DFT results

formula	space group	theory	result	lab value
orthorhombic Cr2FO3	Imma	r²SCAN+U	unscreened plasma energy of free electrons 1.69 eV; least unscreened plasma energy over polarisations 1.42 eV; lowest plasmon 6.75 eV; sunlight absorbed by an opaque piece 80 %; daylight through a 10 nm film 85 %; width of hyperbolic range 0.00 eV	-
rhombohedral KLaS2(0001) covered by cubic Nb3Pt(111)	-	r²SCAN+rVV10	shortest distance across 2.68 Å; interface dipole 4.15 eV	-
monoclinic BiNiSn6	C2/m	r2SCAN meta-GGA	field gradient Vzz (Bi) 24.6 ×10²¹ V/m²; field gradient's asymmetry (Bi) 0.61; quadrupole coupling size (Bi) 251 MHz; highest NQR line (Bi) 40.6 MHz	-
trigonal BrEuGe	P-3m1	r²SCAN+rVV10	shear modulus 13 GPa; Young's modulus 33 GPa	-
Dy2Tc2O7	Fd-3m	r2SCAN meta-GGA	nearest neighbours (Tc–O) 2.01 Å; nearest neighbours (Dy–O) 2.21 Å	-
Pb5Zr3Ti2O15	Cmm2	r2SCAN meta-GGA	hole mass (along a) 0.49 m_e; hole mass (along b) 0.52 m_e; hole mass (along c) 1.2 m_e	-
monoclinic Br4Cl2Cs2Np	C2/m	r²SCAN+rVV10	calculated least direct gap 1.74 eV; calculated band gap with spin-orbit coupling 1.57 eV	-
monoclinic Cs2HgSe2	C2/m	HSEsol	calculated smallest direct gap 2.562 eV	Cs2HgSe2 (Pbam): optical gap 3.0 eV (at an unstated temperature, by diffuse reflectance, on a powder)
monoclinic F2LiNiO	P21/c	r²SCAN+U	mean electron effective mass 5.60 electron masses	-
monoclinic CePa2Rb2Te6	C2/m	r²SCAN+rVV10	calculated band gap with spin-orbit coupling 0.00 eV	-
monoclinic EuKS4Si	P21	HSE06+D3	volume 23.6 Å³ per atom	volume 24.64 Å³/atom (170 K, diffraction)
orthorhombic O2V	Pca21	r²SCAN+U	elastic constant (C11) 354 GPa; elastic constant (C12) 181 GPa; elastic constant (C13) 146 GPa; elastic constant (C22) 344 GPa; elastic constant (C23) 174 GPa; elastic constant (C33) 402 GPa	-